Values from experiment

[experimental] Na3PS4 (cubic, I-43m, Z = 2): volume of the unit cell = 342.5 Å³, or 21.41 Å³ per atom
[experimental] LaAgSO (P4/nmm, Z = 2, diffraction): volume of the unit cell = 149.9 Å³, or 18.74 Å³ per atom
[experimental] Ag5Zn8 (gamma-brass type (D8_2), I-43m, 52 atoms per cell): volume of the unit cell = 815 Å³, or 15.67 Å³ per atom
[experimental] BaRuO3 (9R, R-3m, hexagonal axes, 45 atoms per cell, ceramic): volume of the unit cell = 618.5 Å³, or 13.74 Å³ per atom